- Ca$_{4}$SbSe$_{2}$Cl [I4/mmm]: hybrid DFT (HSE06) cell volume per atom 28 Å³/atom
- TiNi$_{9}$Al$_{2}$ [P4/mmm]: DFT (r2SCAN) cell volume per atom 11 Å³/atom
- C$_{2}$Cl$_{16}$Si$_{6}$ [P$\bar{1}$], at 3 GPa: HSE06+D3(BJ) cell volume per atom 21 Å³/atom
- CsRbPtH$_{2}$ [R3m]: TM cell volume per atom 29 Å³/atom
- Mn$_{4}$Ir$_{2}$Pd$_{4}$Si [P4/mmm]: DFT (r2SCAN) cell volume per atom 15 Å³/atom
- PtZnAg$_{2}$ [P$\bar{6}$m2]: SOGGA cell volume per atom 15 Å³/atom
- InAl$_{3}$P$_{3}$Sb [Pmm2], -1.5% biaxial strain in the (001) plane: r2SCAN-L cell volume per atom 23 Å³/atom
- Hf$_{4}$SiC$_{2}$Sb [P$\bar{6}$m2]: DFT (r2SCAN) cell volume per atom 16 Å³/atom
- MgY$_{3}$N [Pm$\bar{3}$m]: DFT (PBEsol) cell volume per atom 22 Å³/atom
- Pt(IO3)4 [P-1]: r2SCAN+rVV10 cell volume per atom 15 Å³/atom
- Ba$_{2}$CaWO$_{6}$ (barium calcium tungstate) [C2/m], +2% uniaxial strain along [001]: PET-OMat-S (machine-learned potential) cell volume per atom 16 Å³/atom [expt.: unstrained Ba2CaWO6 (I4/m): volume 14.76 Å³/atom (diffraction)]
- YMnPdSi2 [I-4m2]: DFT (r2SCAN) cell volume per atom 16 Å³/atom
- Fe$_{2}$Ni$_{9}$As [P4/mmm], at 7.5 GPa: DFT (PBEsol) cell volume per atom 10 Å³/atom
- Rb$_{6}$CaI$_{8}$ [R$\bar{3}$]: r2SCAN+rVV10 cell volume per atom 46 Å³/atom
- Ba$_{2}$Ag$_{2}$In [Immm]: DFT (r2SCAN) cell volume per atom 32 Å³/atom
- Ni$_{9}$Si$_{2}$Sb [P4/mmm]: DFT (r2SCAN) cell volume per atom 11 Å³/atom
- MnIr$_{6}$Ga$_{5}$ [Cmmm]: DFT (r2SCAN) cell volume per atom 14 Å³/atom
- Hg2GeTe4 [Pmn21]: r2SCAN+rVV10 cell volume per atom 33 Å³/atom
- PbBO3 [R-3c]: DFT (r2SCAN) cell volume per atom 13 Å³/atom
- NaInO$_{2}$ (sodium indate) [R$\bar{3}$m], -1.6% uniaxial strain along [1-100]: MS-B86bl cell volume per atom 13 Å³/atom
- trigonal lithium hexafluorozirconate: DFT (r2SCAN) cell volume per atom 11 Å³/atom [expt.: volume 11.09 Å³/atom (diffraction)]
- BaPt4As6 [C2/c]: DFT (r2SCAN) cell volume per atom 20 Å³/atom
- Sn$_{3}$Sb$_{2}$Te$_{6}$ [Cmcm]: r2SCAN+rVV10 cell volume per atom 33 Å³/atom
- SnMoSe$_{5}$ [P1]: r2SCAN+rVV10 cell volume per atom 26 Å³/atom
- Sc$_{2}$MoTc$_{3}$ [P6$_{3}$/mmc]: DFT (r2SCAN) cell volume per atom 17 Å³/atom
- Tl$_{2}$HgTe$_{2}$ [P2$_{1}$/m]: DFT-LDA cell volume per atom 31 Å³/atom
- Ra2Sn [Pnma]: DFT (r2SCAN) cell volume per atom 49 Å³/atom
- FeBr$_{3}$ (iron(III) bromide) [R$\bar{3}$]: r2SCAN+U+rVV10 cell volume per atom 27 Å³/atom
- DyAgSe$_{2}$ [I4$_{1}$md]: DFT (r2SCAN) cell volume per atom 25 Å³/atom
- NaClO$_{2}$ [C2/c]: DFT (r2SCAN) cell volume per atom 15 Å³/atom
- Mo2CrN [P63/mmc]: PET-OMat-S (machine-learned potential) cell volume per atom 13 Å³/atom
- SrZn$_{2}$Bi$_{2}$ [P$\bar{3}$m1]: r2SCAN+SOC cell volume per atom 29 Å³/atom